Computed values

We ran DFT-r2SCAN on Sr3MgSi2O8 (C2/c) (at T = 300 K) and found that its lattice thermal conductivity is 2.0 W/(m K), its isotopically pure lattice thermal conductivity is 2.0 W/(m K), its lattice thermal conductivity in 100 nm grains is 1.8 W/(m K), its lattice thermal diffusivity is 0.84 mm²/s, its isochoric heat capacity is 2.38 MJ/(m³ K) and its heat capacity weighted anharmonic linewidth percent of frequency is 3.6.
When CrWO4 (Cmmm) (at T = 600 K) is calculated with r2SCAN+U, the lattice thermal conductivity (a) is 13 W/(m K), the lattice thermal conductivity (b) is 12 W/(m K) and the lattice thermal conductivity (c) is 26 W/(m K).
When Y2SiCl2 (P-3m1) (at T = 600 K) is calculated with r2SCAN+rVV10, the lattice thermal conductivity is 3.7 W/(m K), the isotopically pure lattice thermal conductivity is 3.7 W/(m K), the lattice thermal conductivity in 100 nm grains is 2.9 W/(m K), the lattice thermal diffusivity is 2.3 mm²/s, the isochoric heat capacity is 1.56 MJ/(m³ K) and the heat capacity weighted anharmonic linewidth percent of frequency is 2.6.
When scheelite ScVO4 (at T = 300 K) is calculated with DFT-r2SCAN, the lattice thermal conductivity is 5.5 W/(m K), the isotopically pure lattice thermal conductivity is 5.5 W/(m K), the lattice thermal conductivity in 100 nm grains is 4.7 W/(m K), the lattice thermal diffusivity is 1.9 mm²/s, the isochoric heat capacity is 2.90 MJ/(m³ K) and the heat capacity weighted anharmonic linewidth percent of frequency is 2.5.
We ran DFT-r2SCAN on AlTaO4 (I41md) (at T = 300 K) and found that its lattice thermal conductivity is 11 W/(m K), its isotopically pure lattice thermal conductivity is 11 W/(m K), its lattice thermal conductivity in 100 nm grains is 6.6 W/(m K), its lattice thermal diffusivity is 3.8 mm²/s, its isochoric heat capacity is 2.85 MJ/(m³ K) and its heat capacity weighted anharmonic linewidth percent of frequency is 1.9. Measurements on AlTaO4 (C2/m) find a thermal conductivity of 3.9 W/(m K) (polycrystal, 94.5% dense, 298 K, laser flash with DSC heat capacity).
We ran r2SCAN+U on MgNiF6 (R-3) (at 600 K) and found that its lattice thermal conductivity (a) is 4.3 W/(m K), its lattice thermal conductivity (b) is 4.3 W/(m K) and its lattice thermal conductivity (c) is 5.7 W/(m K).
We ran r2SCAN+rVV10 on AgMn2InTe4 (I-42m) (at T = 300 K) and found that its lattice thermal conductivity is 2.4 W/(m K), its isotopically pure lattice thermal conductivity is 2.4 W/(m K), its lattice thermal conductivity in 100 nm grains is 1.3 W/(m K), its lattice thermal diffusivity is 1.9 mm²/s, its isochoric heat capacity is 1.25 MJ/(m³ K) and its heat capacity weighted anharmonic linewidth percent of frequency is 2.0.
We ran DFT-r2SCAN on La6MnSn2S14 (P3) (at T = 300 K) and found that its lattice thermal conductivity is 1.3 W/(m K), its isotopically pure lattice thermal conductivity is 1.3 W/(m K), its lattice thermal conductivity in 100 nm grains is 0.95 W/(m K), its lattice thermal diffusivity is 0.86 mm²/s, its isochoric heat capacity is 1.57 MJ/(m³ K) and its heat capacity weighted anharmonic linewidth percent of frequency is 3.0.
When CaY4S7 (Cm) (at T = 300 K) is calculated with DFT-r2SCAN, the lattice thermal conductivity (a) is 1.5 W/(m K), the lattice thermal conductivity (b) is 1.9 W/(m K) and the lattice thermal conductivity (c) is 1.2 W/(m K).
When MnSn2(BO3)2 (C2/m) (at 600 K) is calculated with r2SCAN+U+rVV10, the lattice thermal conductivity (b) is 2.2 W/(m K).
When RbDy(SO4)2 (Pnna) (at T = 600 K) is calculated with DFT-r2SCAN, the lattice thermal conductivity (a) is 1.2 W/(m K), the lattice thermal conductivity (b) is 0.48 W/(m K) and the lattice thermal conductivity (c) is 1.5 W/(m K).
When YBi2InO6 (P21/c) (at T = 300 K) is calculated with DFT-r2SCAN, the lattice thermal conductivity is 3.6 W/(m K), the isotopically pure lattice thermal conductivity is 3.6 W/(m K), the lattice thermal conductivity in 100 nm grains is 2.6 W/(m K), the lattice thermal diffusivity is 1.5 mm²/s, the isochoric heat capacity is 2.44 MJ/(m³ K) and the heat capacity weighted anharmonic linewidth percent of frequency is 2.8.
When Y2ZrO5 (Pnma) (at T = 600 K) is calculated with DFT-r2SCAN, the lattice thermal conductivity (a) is 3.2 W/(m K), the lattice thermal conductivity (b) is 4.1 W/(m K) and the lattice thermal conductivity (c) is 3.6 W/(m K).
When Ca2BiScO6 (P21/c) (at T = 600 K) is calculated with DFT-r2SCAN, the lattice thermal conductivity is 2.3 W/(m K), the isotopically pure lattice thermal conductivity is 2.3 W/(m K), the lattice thermal conductivity in 100 nm grains is 2.0 W/(m K), the lattice thermal diffusivity is 0.76 mm²/s, the isochoric heat capacity is 3.04 MJ/(m³ K) and the heat capacity weighted anharmonic linewidth percent of frequency is 6.3.
When ZnIn2CrO6 (P1) (at T = 300 K) is calculated with r2SCAN+U, the lattice thermal conductivity (a) is 5.1 W/(m K), the lattice thermal conductivity (b) is 5.2 W/(m K) and the lattice thermal conductivity (c) is 5.1 W/(m K).
We ran DFT-r2SCAN on W2N (P63/mmc) (at T = 600 K) (remark: metallic, and in good metals electrons carry most of the heat; by r2SCAN, their part is 33 W/(m K) at 300 K; the lattice part leaves out scattering by electrons, so may be too high) and found that its lattice thermal conductivity (a) is 74 W/(m K), its lattice thermal conductivity (b) is 74 W/(m K) and its lattice thermal conductivity (c) is 22 W/(m K).
When VMoF6 (R-3) (at 300 K) is calculated with r2SCAN+U, the lattice thermal conductivity (a) is 8.5 W/(m K), the lattice thermal conductivity (b) is 8.5 W/(m K) and the lattice thermal conductivity (c) is 12 W/(m K).
We ran DFT-r2SCAN on K2Ca3Si3O10 (C2/c) (at T = 300 K) and found that its lattice thermal conductivity is 1.5 W/(m K), its isotopically pure lattice thermal conductivity is 1.5 W/(m K), its lattice thermal conductivity in 100 nm grains is 1.4 W/(m K), its lattice thermal diffusivity is 0.65 mm²/s, its isochoric heat capacity is 2.28 MJ/(m³ K) and its heat capacity weighted anharmonic linewidth percent of frequency is 4.0.
We ran r2SCAN+rVV10 on BiSe2 (C2/m) (at T = 300 K) and found that its lattice thermal conductivity (a) is 1.2 W/(m K), its lattice thermal conductivity (b) is 3.1 W/(m K) and its lattice thermal conductivity (c) is 1.3 W/(m K).
When MgGe(BO3)2 (R-3) (at T = 300 K) is calculated with DFT-r2SCAN, the lattice thermal conductivity is 19 W/(m K), the isotopically pure lattice thermal conductivity is 20 W/(m K), the lattice thermal conductivity in 100 nm grains is 12 W/(m K), the lattice thermal diffusivity is 6.8 mm²/s, the isochoric heat capacity is 2.82 MJ/(m³ K) and the heat capacity weighted anharmonic linewidth percent of frequency is 0.74.
We ran r2SCAN+rVV10 on Rb2PtS2 (Immm) (at T = 600 K) and found that its lattice thermal conductivity is 1.9 W/(m K), its isotopically pure lattice thermal conductivity is 1.9 W/(m K), its lattice thermal conductivity in 100 nm grains is 1.5 W/(m K), its lattice thermal diffusivity is 1.2 mm²/s, its isochoric heat capacity is 1.58 MJ/(m³ K) and its heat capacity weighted anharmonic linewidth percent of frequency is 4.3.
We ran DFT-r2SCAN on ordered In0.75Ga0.25P (P-43m) (at T = 300 K) and found that its lattice thermal conductivity is 50 W/(m K), its isotopically pure lattice thermal conductivity is 50 W/(m K), its lattice thermal conductivity in 100 nm grains is 12 W/(m K), its lattice thermal diffusivity is 32 mm²/s, its isochoric heat capacity is 1.53 MJ/(m³ K) and its heat capacity weighted anharmonic linewidth percent of frequency is 0.27.
We ran DFT-r2SCAN on SrGeS2 (Pm) (at T = 600 K) and found that its lattice thermal conductivity (a) is 1.2 W/(m K), its lattice thermal conductivity (b) is 1.5 W/(m K) and its lattice thermal conductivity (c) is 1.3 W/(m K).
When Ca3GaN3 (P63/m) (at T = 600 K) is calculated with DFT-r2SCAN, the lattice thermal conductivity (a) is 3.5 W/(m K), the lattice thermal conductivity (b) is 3.5 W/(m K) and the lattice thermal conductivity (c) is 4.3 W/(m K).